Crystal; Symmetry; System; Functional; Remark; Highest optical phonon frequency at Γ [cm⁻¹]; observed
tetragonal GaInMgO4; P4122; -; r2SCANh; without LO-TO splitting; 707; -
rhombohedral Sn2AuSb; R-3m; biaxially strained by +2% in the (0001) plane; r²SCAN; without LO-TO splitting; 120; -
trigonal Bi2SrS6; P-31m; uniaxially strained by +1% along [1-100]; SevenNet-l3i5 (machine-learned potential); without LO-TO splitting; 264; -
V2AlC MAX phase; P63/mmc; -3% uniaxial strain along [11-20], other dimensions held; HSE06; without LO-TO splitting; 754; -
orthorhombic MgGe2Te3; Immm; -; r2SCAN+rVV10; "has imaginary modes; without LO-TO splitting"; 192; -
cubic GaZnCoAg; F-43m; -; PBEsol; without LO-TO splitting; 192; -
tetragonal AgRbSi2; P4/mmm; -; r²SCAN; without LO-TO splitting; 696; -
TiSSe; P63mc; -; rVV10; without LO-TO splitting; 344; -
Ga4AsBi3; P-43m; -; SevenNet-0 (machine-learned potential); without LO-TO splitting; 179; -
MgAl2O4 spinel; Fd-3m; -1% uniaxial strain along [110]; r²SCAN; without LO-TO splitting; 774; unstrained MgAl2O4 (cubic spinel, Fd-3m): highest zone-centre phonon = 768 cm⁻¹ (single crystal, confocal Raman)
hexagonal SnPtLa; P-6m2; -; PET-MAD-S 1.6 (machine-learned potential); without LO-TO splitting; 176; -
chalcopyrite SnCdSb2; -; biaxially strained by +2.4% in the (100) plane; r²SCAN; "doubtful: differences from other cells or methods may come from unequal k-meshes, smearings or other settings; without LO-TO splitting"; 174; -
tetragonal Al3PtPd2; P4/mmm; -; PET-OMat-S (machine-learned potential); without LO-TO splitting; 312; -
Rb2TeO3; P321; -; r²SCAN; without LO-TO splitting; 769; -
tetragonal PtCu2Ti; P4mm; -; MACE-MPA-0 (machine-learned potential); without LO-TO splitting; 238; -
tetragonal MnWTa2; P4/mmm; -; MACE-MPA-0 (machine-learned potential); without LO-TO splitting; 243; -
orthorhombic AlSr3P3; Pnma; -; r2SCAN+rVV10; without LO-TO splitting; 395; -
famatinite (Cu3SbS4); -; uniaxially strained by +1% along [100]; PBEsol; without LO-TO splitting; 305; Cu3SbS4 (I-42m): highest zone-centre phonon = 340 cm⁻¹ (nanostructure, micro-Raman)
trigonal TiBaAs2O8; P-3m1; -; HSE06; without LO-TO splitting; 1029; -
wurtzite-stannite ZnCu2SiSe4; -; -; r²SCAN; without LO-TO splitting; 413; -
tetragonal Ga4NP2As; I-42m; sheared by +1.8% between the [110] and [001] axes; HSE06; without LO-TO splitting; 556; -
tetragonal AuScBa; P4/nmm; -; PBEsol; without LO-TO splitting; 221; -
beta-PtO2; Pnnm; uniaxially strained by -1.5% along [001]; WC; without LO-TO splitting; 707; unstrained PtO2 (α, P-3m1): highest zone-centre phonon = 560 cm⁻¹ (Eg, highest of Raman-active modes only, Raman scattering)
tetragonal ZnSr4; I4/mmm; -; PET-OMAD-S (machine-learned potential); without LO-TO splitting; 113; -